Simulation summary

formula; symmetry; case; method; volume per atom [Å³ per atom]; experiment
BaNbAs; No. 129; -; r2SCAN+rVV10; 30.1; -
CaFeOS; No. 4; +2.4% isotropic strain within the (100) plane; GGA-PBEsol; 17.1; unstrained CaFeOS (P63mc): volume 17.29 Å³/atom (293 K, diffraction)
Sr₂HfTiO₆; No. 123; under 2.5 GPa; r2SCAN meta-GGA; 12.8; -
Ba₃Sn₂Ge₄; No. 12; -; r2SCAN meta-GGA; 30.6; -
Ta₆PtSb; No. 200; -; r2SCAN meta-GGA; 17.8; -
In4GaP5; I-4; -; r2SCAN+SOC; 24.5; -
Mg₄PtCu₂; No. 166; -; r2SCAN meta-GGA; 17.1; -
C12H22Cl2MgN10O6; P-1; -; r2SCAN+rVV10; 9.9; -
CrGeWO6; P42nm; -; r2SCAN+U; 10.2; -
Sc3AsS2Se4; Cm; +2.25% uniaxial strain along [010]; MACE-MPA-0+D3(BJ) (machine-learned potential); 21.9; -
HfTaCo₂H₆; No. 38; -; r2SCAN meta-GGA; 7.3; -
HfAu₆Zn₅; No. 10; -; r2SCAN meta-GGA; 16.4; -
Sr₂CuO₂(CO₃); No. 121; -; r2SCAN+U; 12.8; -
half-Heusler ScAuSn; No. 216; -; PET-MAD-S 1.6 (machine-learned potential); 22.5; volume 22.04 Å³/atom (diffraction)
SiC; Imm2; at 4 GPa; GGA-PBEsol; 11.0; SiC (24-layer polytype, R3m) at ambient pressure: volume 10.37 Å³/atom (diffraction)
YZrPt2; Amm2; -; r2SCAN meta-GGA; 20.4; -